{"compound": "HgMoSe6Th", "space_group": "P2_1, monoclinic", "method": "r²SCAN+rVV10", "ρ [g cm⁻³]": 7.28, "formation energy with respect to competing phases [meV/atom]": 90, "E_coh [eV per atom]": 4.17, "DOS at EF [per eV per atom]": 0.03}
{"compound": "Sr4RhAu", "space_group": "P4/mmm", "system": "1 + 1 superlattice", "method": "hybrid DFT (HSE06)", "remark": "doubtful: it includes the strain energy of another functional's geometry", "E_form [eV per atom]": -0.3}
{"compound": "VCo3", "space_group": "Pm-3m", "method": "DFT (r2SCAN)", "E_form [eV per atom]": 0.0}
{"compound": "CsO8RhS2", "space_group": "P-3, trigonal", "method": "DFT (r2SCAN)", "atomic volume [Å3/atom]": 15}
{"compound": "P2Ru3", "space_group": "P-3m1, trigonal", "method": "MS-PBEl", "mean density of states in a window of roughly ±0.4 eV centred on EF [states/eV per atom]": 0.562}
{"compound": "AgTlI2", "space_group": "I4/mcm", "system": "(101) surface, 11.1 Å film", "method": "sX-LDA", "computed smallest valence-to-conduction band gap at the same k-point [eV]": 2.612}
{"compound": "lithium hexafluorohafnate (Li2HfF6)", "space_group": "P-31m, trigonal", "system": "T/K = 300", "method": "DFT (r2SCAN)", "50% thermal conductivity accumulation frequency at 100 nm grain size [cm-1]": 79, "90% thermal conductivity accumulation frequency at 100 nm grain size [cm-1]": 226}
{"compound": "BiIrNSr2", "space_group": "P4/mmm, tetragonal", "method": "r²SCAN+rVV10", "atomic volume [Å3/atom]": 25}
{"compound": "NiSe4Y5", "space_group": "I4/m, tetragonal", "method": "DFT (r2SCAN)", "mean density of states in a window of roughly ±0.4 eV centred on EF [states/eV per atom]": 0.606}
{"compound": "PtRu5", "space_group": "Amm2, orthorhombic", "method": "DFT (r2SCAN)", "shortest Ru–Ru distance [Å]": 2.62, "Ru–Pt nearest-neighbor distance [Å]": 2.68}
{"compound": "niobium oxyphosphate (NbO(PO4))", "space_group": "P4/n, tetragonal", "system": "T/K = 600", "method": "DFT (r2SCAN)", "lattice thermal conductivity along the a axis [W/(m K)]": 5.3, "phonon thermal conductivity along b [W/(m K)]": 5.3, "lattice thermal conductivity along [001] [W/(m K)]": 3.6}
{"compound": "Ag2BiS3", "space_group": "P-1", "system": "(-121) surface, ending in 3 S over Ag4Bi2", "method": "DFT (r2SCAN)", "electron work function [eV]": 5.5}
{"compound": "silver gallium sulfide (AgGaS2)", "space_group": "Amm2, orthorhombic", "method": "DFT-PBEsol", "atomic volume [Å3/atom]": 21, "experimental value": "AgGaS2 (I-42d): volume 21.30 Å³/atom (diffraction)"}
{"compound": "BCo4Tb", "space_group": "P6/mmm, hexagonal", "method": "DFT (r2SCAN)", "free-carrier plasma energy without interband screening [eV]": 3.24, "smallest principal value of unscreened ħω_p [eV]": 2.75, "lowest volume plasmon energy Ep [eV]": 15.51, "−Re(ε)/Im(ε) at a wavelength of 633 nm": 0.25, "opaque-surface solar absorptance α_sol [%]": 38, "VLT (10 nm film) [%]": 22}
{"compound": "lanthanum orthoantimonate (LaSbO4)", "space_group": "I4_1/a, tetragonal", "method": "DFT (r2SCAN)", "r²SCAN bandgap excluding SOC [eV]": 3.49}
{"compound": "CGe4Si", "space_group": "P3m1, trigonal", "system": "at a pressure of 5 GPa", "method": "rSCAN", "mean density of states in a window of roughly ±0.2 eV centred on EF [states/eV per atom]": 0.119}
{"compound": "SnS2 on HfNCl", "method": "r²SCAN+rVV10 with HSE06 band edges", "remark": "this method failed a lab check: barrier for holes", "VBO (HfNCl relative to SnS2) [eV]": -0.086}
{"compound": "SrMo2Ge2C", "space_group": "P4/mmm", "method": "DFT (r2SCAN)", "Sr 4d PDOS at EF (states/eV/Sr atom)": 0.12, "Mo 4d PDOS at EF (states/eV/Mo atom)": 0.92, "Ge 4s PDOS at EF (states/eV/Ge atom)": 0.024, "Ge 4p PDOS at EF (states/eV/Ge atom)": 0.19, "C 2p PDOS at EF (states/eV/C atom)": 0.11}
{"compound": "F6MgNaZn", "space_group": "P4_2nm, tetragonal", "method": "DFT (r2SCAN)", "magnetic moment [μB per atom]": 0.1}
{"compound": "KPt2S3", "space_group": "R-3m, rhombohedral", "system": "V_S center", "method": "r²SCAN with HSE06 band edges", "transition level ε(+2/+1) measured from the VBM [eV]": 0.21, "transition level ε(+2/+1) measured down from the CBM [eV]": 1.90, "transition level ε(+1/0) measured from the VBM [eV]": 0.53, "transition level ε(+1/0) measured down from the CBM [eV]": 1.59, "transition level ε(0/−1) measured from the VBM [eV]": 1.85, "transition level ε(0/−1) measured down from the CBM [eV]": 0.26}
{"compound": "TiMoN2", "space_group": "I41/amd", "method": "DFT-PBEsol", "lowest Γ-point phonon frequency excluding acoustic modes (imaginary reported as negative) [cm-1]": -209.7}
{"compound": "Be3PbS4", "space_group": "P-43m, cubic", "method": "DFT-PBEsol", "remark": "doubtful: the cell is unstable against strain in DFT", "C11 [GPa]": 95.32, "C12 [GPa]": 57.94, "C44 [GPa]": -23.59}
{"compound": "SrPtAuIn", "space_group": "R3m", "method": "DFT (r2SCAN)", "E_form [eV per atom]": -0.7}
{"compound": "ordered Cd0.5Hg0.25Zn0.25S", "space_group": "Pmm2, orthorhombic", "method": "OFR2", "electron effective mass m* [m0]": 0.11}
{"compound": "Au2SbSc", "space_group": "I4/mmm, tetragonal", "method": "DFT (LDA)", "mean density of states in a window of roughly ±0.2 eV centred on EF [states/eV per atom]": 0.389, "average Fermi velocity [10⁵ m/s]": 7.435}
{"compound": "neighborite (sodium magnesium fluoride)", "system": "T/K = 300", "method": "DFT (r2SCAN)", "cutoff frequency for 50% of the phonon heat transport [cm-1]": 84, "cutoff frequency for 90% of the phonon heat transport [cm-1]": 392}
{"compound": "KBiS2", "space_group": "R-3m", "method": "r²SCAN + spin-orbit coupling", "remark": "The undoped crystal's own electrons and holes change the coefficient by 10 μV/K or more up to 10¹⁸ per cm³ at 900 K, and the second set's often at heavier doping and lower temperature too. Those values hang on the gap, and on giving electrons and holes the same relaxation time. r2SCAN usually makes a gap too narrow. HSE06 gives these bands a gap of 1.54 eV", "undoped thermopower at 900 K with ∇T along a [uV/K]": -417, "intrinsic Scc(900 K) [uV/K]": -348}
{"compound": "F3KTl", "space_group": "P-1, triclinic", "method": "r²SCAN + spin-orbit coupling", "valence-band spin splitting Δv [meV]": 0.00, "linear spin-splitting coefficient for holes [eV Å]": 0.00, "conduction-band spin splitting [meV]": 0.00, "conduction-band spin-splitting coefficient α [eV Å]": 0.00}
{"compound": "silica (SiO2)", "space_group": "P2_1/c, monoclinic", "system": "(100) surface, outermost layer O, subsurface Si", "method": "DFT (r2SCAN)", "occupied surface-state level above the bulk VBM [eV]": 1.55, "energy of the lowest unoccupied surface state below the CBM [eV]": 0.28, "directionally averaged tensile surface stress [N/m]": 0.2}
{"compound": "ScZrCo2Al", "space_group": "Imm2", "method": "DFT (r2SCAN)", "logarithmic volume derivative of the magnetic moment": 3.47, "incompressibility K [GPa]": 128}
{"compound": "B6Fe2U", "space_group": "Immm, orthorhombic", "system": "V_U⁰ center, μ_U at the U-rich limit", "method": "DFT (r2SCAN)", "E_f (unrelaxed) [eV]": 3.77, "total magnetic moment change ΔM [μB]": 2.6}
{"compound": "strontium dialuminate (SrAl4O7)", "space_group": "C2/c, monoclinic", "system": "Si_Al center, 8f lattice site located at 0.17, 0.09, 0.79", "method": "r²SCAN with HSE06 band edges", "remark": "further charges may be stable", "unpaired-electron count n_unp at a net charge of +1": 0.00, "unpaired-electron count n_unp at a net charge of 0": 1}